ordered Hg₀.₅Cd₀.₅Te (space group P-4m2) was studied in DFT (r2SCAN), where its elastic constant C33 equals 50.84 GPa, its elastic constant C44 equals 19.76 GPa, its Poisson's ratio (Hill average) equals 0.345, its longitudinal speed of sound in a polycrystal equals 2.972 km/s, its transverse speed of sound in a polycrystal equals 1.444 km/s and its elastic Debye temperature equals 147.1 K.
As measured, SrNiGe2 (Cmcm) has a = 4.429, b = 17.42, c = 4.2 Å (single crystal, single-crystal X-ray diffraction, on the paper's own axes). SrNiGe₂ (space group Cmcm) (under biaxial strain of +2.4% in the (010) plane) was studied in DFT (r2SCAN), where its lattice constant a equals 4.512 Å, its lattice constant b equals 16.81 Å, its lattice constant c equals 4.279 Å, its density equals 5.968 g/cm³, its mean distance to the nearest neighbour equals 2.587 Å and its shortest distance from Ge to its first shell of neighbours equals 2.358 Å.
Li₃AgO₃ (space group P4₂/mnm) was studied in r2SCAN+SOC, where its valence spin splitting equals 0.00 meV, its valence spin splitting coefficient α equals 0.00 eV Å, its conduction spin splitting equals 0.00 meV and its conduction spin splitting coefficient α equals 0.00 eV Å.
C₁₆H₁₂N₂O₃ (space group P-1) was studied in hybrid DFT (HSE06), where its computed least direct gap equals 3.22 eV and its computed band gap with spin-orbit coupling equals 3.16 eV.
As measured, HfPt (Pm-3m) has a volume of 16.85 Å³/atom (diffraction). Within hybrid DFT (HSE06), HfPt (space group P2₁/m) is found to have a volume of 18.6 Å³ per atom.
Within DFT (r2SCAN), YIn4GaN6 (space group Pmc21) is found to have a bulk modulus of 141 GPa.
CuMg₂Co₃O₈ (space group R3m) was studied in r2SCAN+U (remark: One compound that might be among its lowest competing phases, Cu5Co19O32 (structure by analogy, space group R3m, with 56 atoms in its primitive cell), went uncalculated, so the energy above the hull may be too low), where its energy above hull equals 58 meV/atom.
Within r2SCAN+rVV10 with HSE06 band edges, Sn on Sb's site in SbPO4 (space group P21/m) is found to have a transition level above valence band (+1/0) of 1.59 eV, a transition level below conduction band (+1/0) of 3.87 eV, a transition level above valence band (0/-1) of 1.97 eV and a transition level below conduction band (0/-1) of 3.50 eV.